Computed values

AgAu2F12 (silver gold fluoride) (P-1) | r2SCAN+rVV10 | elastic constant (C24) 1.7 GPa | elastic constant (C25) -1.0 GPa | elastic constant (C26) -0.3 GPa | elastic constant (C34) 3.3 GPa | elastic constant (C35) 0.2 GPa | elastic constant (C36) -3.5 GPa
intermetallic Hf2Zr3Rh3 (Immm) | r²SCAN | field gradient Vzz (Hf) 14.0 ×10²¹ V/m² | field gradient's asymmetry (Hf) 0.73 | quadrupole coupling size (Hf) 1139 MHz | highest NQR line (Hf) 230 MHz
intermetallic FeCoIr2 (I4/mmm) | r²SCAN | volume 12.9 Å³/atom
NbCo2B4 (niobium cobalt boride) (Immm) | r²SCAN | elastic constant (C44) 212 GPa | elastic constant (C55) 206 GPa | elastic constant (C66) 211 GPa
Cu3Cr4O12 (copper chromium oxide) (Im-3) | HSE06 | computed band gap 0.00 eV
PbZr(BO3)2 (R-3c) | r²SCAN | hole mass (in the ab plane) 3.2 m_e | hole mass (along c) 3.1 m_e
SrZnAsF(101) (P4/nmm), terminated by Sr over ZnF, from the bulk band edges | HSE06 | surface electron affinity 1.33 eV
RhSnSb (rhodium tin antimonide) (P21/c), 121Sb Mössbauer spectrum | r²SCAN | isomer shift against InSb (Sb) -0.33 mm/s | quadrupole coupling (Sb) -7.67 mm/s | field gradient Vzz (Sb) 17.5 ×10²¹ V/m² | field gradient's asymmetry (Sb) 0.84
intermetallic La2Pt3ZnAl4 (P-4m2) | r²SCAN | width of hyperbolic range 0.00 eV | mean interband ε2 from 800 to 2500 nm 35
zircon-type LuVO4 (I41/amd), temperature: 300 | PBEsol | lattice thermal conductivity in its best direction at 300 K by the Boltzmann equation in PBEsol 7.06 W/(m K) | mean lattice thermal conductivity with one isotope of each element at 300 K by the Boltzmann equation in PBEsol 6.20 W/(m K) | share of the heat-carrying phonons' scattering that is by four-phonon collisions at 300 K by the Boltzmann equation in PBEsol 6.9 % | free path beyond which half of the heat is carried at 300 K by the Boltzmann equation in PBEsol 24.0 nm | lattice thermal conductivity along a at 300 K by the Boltzmann equation in PBEsol 5.77 W/(m K) | lattice thermal conductivity along b at 300 K by the Boltzmann equation in PBEsol 5.77 W/(m K); vs measured: thermal conductivity = 7.96 W/(m K) (zircon type, along a)
PbMnCl6 (C2/c) | r2SCAN+U+rVV10 | energy above hull 15 meV/atom | density 4.04 g/cm³ | formation energy with spin-orbit coupling -1.092 eV/atom
CaTa2O6 (C2/m) | r²SCAN | computed band gap 4.75 eV; vs measured: CaTa2O6 (phase not stated): band gap = 4.0 eV
intermetallic La8Au2Ga (C2/m) | r²SCAN | unscreened plasma energy of free electrons 2.45 eV | least unscreened plasma energy over polarisations 2.12 eV | lowest plasmon 11.34 eV | plasmonic quality −ε1/ε2 at 633 nm 0.45 | sunlight absorbed by an opaque piece 33 % | daylight through a 10 nm film 21 %
AgGaS2 (silver gallium sulfide) (Pna21) | GW (G₀W₀@r2SCAN) | computed band gap 2.52 eV; vs measured: AgGaS2 (Pna21): band gap = 2.7 eV (nanostructure, 295 K, optical absorption)
Ca2NiRhO6 (C2/m) | r2SCAN+U | electrons per atom (filled shells, Ni 3d) 8.1 | band centre from the valence band top (filled shells, Ni 3d) -2.84 eV | electrons per atom (filled shells, Rh 4d) 6.5 | band centre from the valence band top (filled shells, Rh 4d) -4.88 eV | electrons per atom (filled shells, O 2p) 5.0 | band centre from the valence band top (filled shells, O 2p) -2.54 eV
TiSn2Se6 (titanium tin selenide) (C2/m) | r2SCAN+rVV10 | shear modulus 18.6 GPa | Young's modulus 46.7 GPa | Poisson ratio 0.26 | density 5.50 g/cm³ | hydrostatic bulk modulus 25.8 GPa | universal anisotropy index 4.5
Co2FePdSe6 (cobalt iron palladium selenide) (R3) | r²SCAN | site moments (Fe) 2.25 μB
ScGaAlN3 (scandium gallium aluminum nitride) (I4mm), under uniaxial strain of -1.6% in the [001] direction | r²SCAN | volume 9.8 Å³/atom
CrPt2Si3 (chromium platinum silicide) (Pmc21) | r²SCAN | elastic constant (C11) 295 GPa | elastic constant (C12) 137 GPa | elastic constant (C13) 109 GPa | elastic constant (C22) 357 GPa | elastic constant (C23) 96.7 GPa | elastic constant (C33) 381 GPa
RbCuCl3 (rubidium copper chloride) (C2/c) | r2SCAN with spin–orbit coupling | orbital moments (spins along [0.88 0 1], Cu) 0.022 μB | orbital moments (spins along b, Cu) 0.039 μB
LaOS(201) on top of hexagonal MoTe2(0001), lattice match 2 | r2SCAN+rVV10 | work of separation 0.331 J/m² | shortest distance across 3.29 Å | interface dipole -0.147 eV
Mg2Ni2Ta2O9 (magnesium nickel tantalum oxide) (P-3c1) | r2SCAN+U | energy of formation -2.67 eV/atom
WFe3Al2 (P4/mmm) | r²SCAN | interband ε2 (3 eV) 13 | interband ε2 (5 eV) 11
YPdSi2 (yttrium palladium silicide) (R-3m) | PBEsol | energy of formation -0.84 eV/atom
La4In5Ge2 (lanthanum indium germanide) (P2/m) | r²SCAN | electrons per atom (filled shells, In 5p) 2.0 | band centre from the Fermi level (filled shells, In 5p) -2.00 eV | electrons per atom (filled shells, Ge 4s) 1.3 | band centre from the Fermi level (filled shells, Ge 4s) -8.61 eV | electrons per atom (filled shells, Ge 4p) 2.8 | band centre from the Fermi level (filled shells, Ge 4p) -2.64 eV
La2MgNiO6 (lanthanum magnesium nickel oxide) (C2/m) | r2SCAN+U | electron mass (along b) 1.2 m_e | electron mass (at 7° from the normal to the bc plane) 1.3 m_e | electron mass (at 7° from c) 1.4 m_e
intermetallic HgCd2(111) (I4/mmm) | r2SCAN+rVV10 | work function 4.09 eV
SrRh(BO3)2 (R-3) | r²SCAN | net moment 0.10 μB/atom
intermetallic Nb2CrPt9 (P4/mmm) | r²SCAN | states at Fermi level with spin-orbit coupling 0.29 per eV per atom | cohesive energy with spin-orbit coupling 5.77 eV/atom
K2ZrGe2O7 (C2/c) | r²SCAN | static permittivity 12.1
intermetallic CaMgGa3 (I-4m2) | PBEsol | energy of formation -0.40 eV/atom
K2USnTe4 (P2/m) | r2SCAN+rVV10 | net moment 0.00 μB/atom